Simulation summary

1. matlockite-type strontium fluoroiodide: a hybrid's calculation of manganese's light (HSE06 ΔSCF on r²SCAN+U's structure, scaled to measurement) energy of Mn²⁺'s emission 2.02 eV
2. MgWO4 (space group P2/c), at 600 K: r²SCAN frequency below which heat is carried (50%) 65 cm-1, frequency below which heat is carried (90%) 350 cm-1